Simulation summary

crystal & space group & system & measured & method & remark & result \\
\hline
LaY2Ag2Al7 & R-3m & - & - & DFT (r2SCAN) & metallic, and in good metals electrons carry most of the heat & Pugh's ratio B/G 1.43; speed of longitudinal sound waves 5.87 km s⁻¹; S-wave velocity V$_{S}$ 3.53 km s⁻¹; mean sound speed 3.90 km s⁻¹; θ$_{Debye}$ 429 K; minimum phonon thermal conductivity 0.98 W/mK \\
La-Y-Ir compound La$_{2}$YIr$_{9}$ & No. 166 & - & - & DFT (r2SCAN) & - & atomic volume 18.2 Å3/atom \\
zirconium titanium oxide Zr$_{2}$TiO$_{3}$ & No. 174 & - & - & r²SCAN+U & - & atomic volume 12.1 Å3/atom \\
RuAl (110)/Mo-terminated MoC (0001) stack & - & - & - & r²SCAN+rVV10 & - & ideal work of separation 4.79 J m-2; work of adhesion (lesser of the work of separation and twice the metal surface energy) 4.79 J m-2; Young contact angle θ$_{Y}$ 39.5 °; interfacial separation 2.31 angstrom \\
Cs2NbCl5F & I4mm & - & - & r²SCAN+rVV10 & - & calculated minimum direct energy gap 0.83 eV \\
strontium lanthanum selenide SrLa$_{2}$Se$_{4}$ & No. 122 & n-type carriers & - & r²SCAN+SOC & - & maximum S²σ/τ at 300 K 16 ×10¹⁰ W/(m K² s); maximum S²σ/τ at 600 K 34 ×10¹⁰ W/(m K² s); maximum S²σ/τ at 900 K 43 ×10¹⁰ W/(m K² s) \\
BeS (110) [F$\bar{4}$3m] grown on Na$_{3}$As (0001) [P6$_{3}$/mmc] & - & - & - & r²SCAN+rVV10 & - & ideal work of separation 0.223 J m-2; shortest distance across the interface 2.76 angstrom; interfacial dipole 0.673 eV \\
indium aluminum nitride InAl$_{2}$N$_{3}$ & No. 156 & +2.25% biaxial strain parallel to (10$\bar{1}$0) & - & DFT (PBEsol) & - & atomic volume 12.4 Å3/atom \\
Mg-Hf-Cu-In compound MgHfCuIn & No. 99 & - & - & DFT (r2SCAN) & - & main component V$_{zz}$ of the EFG tensor at Mg -0.11 ×10²¹ V/m²; Mg quadrupolar asymmetry parameter η$_{Q}$ 0.00; size of the Mg NMR quadrupolar coupling C$_{Q}$ 0.530 MHz; highest zero-field quadrupole resonance frequency of the Mg nuclei 0.159 MHz; main component V$_{zz}$ of the EFG tensor at Hf 10.2 ×10²¹ V/m²; Hf quadrupolar asymmetry parameter η$_{Q}$ 0.00 \\
barium niobium rhodium oxide BaNbRhO$_{6}$ & No. 149 & - & - & SevenNet-0 (machine-learned potential) & - & E$_{form}$ -1.96 eV/atom \\
Ba6Au3In & P21/m & - & - & DFT (r2SCAN) & - & minimum Ba–Au interatomic distance 3.25 angstrom; minimum Ba–In interatomic distance 3.66 angstrom \\
scandium titanium oxide Sc$_{2}$Ti$_{4}$O$_{11}$ & No. 15 & - & - & hybrid DFT (HSE06) & - & calculated band gap 4.22 eV \\
SrNi2As2 & P4/nmm & - & - & DFT (r2SCAN) & - & real part of the dielectric function at 633 nm -4.1; ε″(633 nm) 9.1 \\
FeRuPtGa & F-43m & - & - & DFT (r2SCAN) & - & saturation magnetization 0.95 T; electron spin polarisation at ε$_{F}$ -31 % \\
Fm-3m Na2Se(111) on F-43m ZnSe(111)B, fit 4 & - & - & - & r²SCAN+rVV10 & - & ideal work of separation 0.822 J m-2; shortest distance across the interface 2.30 angstrom; interfacial dipole -1.59 eV \\
La-Mg-Bi compound La$_{2}$MgBi & No. 123 & - & - & r²SCAN+rVV10 & - & absorption cross section per unit volume of a small sphere in water from 400 to 700 nm 15 μm²/μm³; absorption cross section per unit volume of a small sphere in water from 700 to 1350 nm 4.1 μm²/μm³ \\
Ca$_{2}$Ti$_{2}$O$_{5}$Br$_{2}$ & No. 139 & - & - & r²SCAN+rVV10 & - & E$_{form}$ -3.13 eV/atom \\
Ba-Sn-Bi compound Ba$_{4}$Sn$_{9}$Bi$_{3}$ & No. 194 & - & - & DFT (r2SCAN) & - & calculated band gap 0.00 eV \\
sodium radium arsenide Na$_{2}$RaAs$_{4}$ & No. 15 & - & - & r²SCAN+rVV10 & - & avg. Bader vol. (Na) 10.0 Å^3; avg. Bader vol. (Ra) 33.8 Å^3; avg. Bader vol. (As) 33.7 Å^3 \\
Ca$_{3}$Cr$_{2}$Si$_{4}$O$_{14}$ & No. 15 & - & - & r²SCAN+U & - & C$_{11}$ 156 GPa; C$_{12}$ 66.7 GPa; C$_{13}$ 77.0 GPa; C$_{22}$ 192 GPa; C$_{23}$ 83.7 GPa; C$_{33}$ 249 GPa \\
strontium magnesium platinum germanide SrMg$_{2}$PtGe & No. 107 & - & - & DFT (r2SCAN) & - & main component V$_{zz}$ of the EFG tensor at Sr 6.00 ×10²¹ V/m²; Sr quadrupolar asymmetry parameter η$_{Q}$ 0.00; size of the Sr NMR quadrupolar coupling C$_{Q}$ 44.3 MHz; highest zero-field quadrupole resonance frequency of the Sr nuclei 7.38 MHz; main component V$_{zz}$ of the EFG tensor at Mg -0.89 ×10²¹ V/m²; Mg quadrupolar asymmetry parameter η$_{Q}$ 0.56 \\
Ti-Mo compound Ti$_{3}$Mo & No. 71 & - & - & DFT (r2SCAN) & - & rigidity modulus 53.2 GPa; elastic modulus (E) 141 GPa; Poisson's ratio σ 0.33; ρ 5.98 g/cc; bulk modulus under hydrostatic loading 135 GPa; universal elastic anisotropy index 0.08 \\
C$_{10}$H$_{13}$NO$_{2}$S & No. 2 & - & - & r²SCAN+rVV10 & - & pressure coefficient of the band gap dE_g/dP -7.5 meV/GPa; calculated band-gap deformation potential dE_g/d ln V 0.08 eV; calculated volume deformation potential of the minimum direct band gap -0.01 eV; bulk modulus under hydrostatic loading 10.2 GPa \\
Fe2Pd3Zn & Cmmm & - & - & DFT (r2SCAN) & - & ρ 9.86 g/cc; E$_{compound}$ − E$_{competing}$ phases 55 meV atom⁻¹; cohesive energy of the solid 4.08 eV/atom; density of states at the Fermi level 0.50 per eV per atom \\
AcPdTeO$_{6}$ & No. 163 & - & - & DFT (r2SCAN) & - & magnitude of m$_{s}$(Pd) with SOC 0.56 μ_B \\
Ba2MgIn3Ge4 & P-4m2 & - & - & DFT (r2SCAN) & - & atomic volume 26.6 Å3/atom \\
K3PuNb2O9 & P-3m1 & - & - & r²SCAN+U & - & 4d orbital population per Nb atom (occupied states) 2.5; band center ε_4d − E$_{VBM}$ of occupied Nb states -3.65 eV; 2p orbital population per O atom (occupied states) 4.9; band center ε_2p − E$_{VBM}$ of occupied O states -2.20 eV \\
zinc-blende ZnS & F-43m & interstitial S & - & r²SCAN with HSE06 band edges & - & zero-phonon line (ZPL) for electron capture at q = +1 2.73 eV; reorganisation energy λ for electron capture by a centre of charge +1 0.36 eV; average phonon energy for electron capture in charge state +1 38 meV; Huang–Rhys factor (lower bound) for electron capture in the +1 charge state 9.4; classical barrier height E$_{b}$ for radiationless electron capture at defect charge +1 3.86 eV; PL band maximum ħω_max for radiative capture of a CBM electron in charge state +1 2.36 eV \\
Na$_{2}$Ca(O$_{2}$)$_{2}$ & No. 122 & - & - & QSGW with the vertex & - & QP energy gap at the vertex-corrected QSGW level 7.04 eV; smallest direct gap in vertex-corrected quasiparticle self-consistent GW 7.11 eV \\
CaAgF6 & P-1 & - & - & r²SCAN shifted to the HSE06 gap & - & calculated optical absorption onset relative to E$_{g}$ 0.08 eV; direct absorption edge (α = 10 μm⁻¹) 2.29 eV; α$_{dir}$(589 nm) 0.00 per μm; limiting efficiency of a 0.5-micrometre-thick solar cell based on the direct absorption spectrum 12.0 % \\
NaVSi$_{2}$O$_{6}$ & No. 15 & - & bulk modulus = 114.7 GPa (single crystal, single-crystal XRD in diamond-anvil cell to 11 GPa) & BLYP & - & bulk modulus B$_{0}$ 110 GPa \\
Fe-Co-Ni compound FeCoNi$_{2}$ & No. 25 & - & - & DFT (PBEsol) & - & E$_{form}$ -0.06 eV/atom \\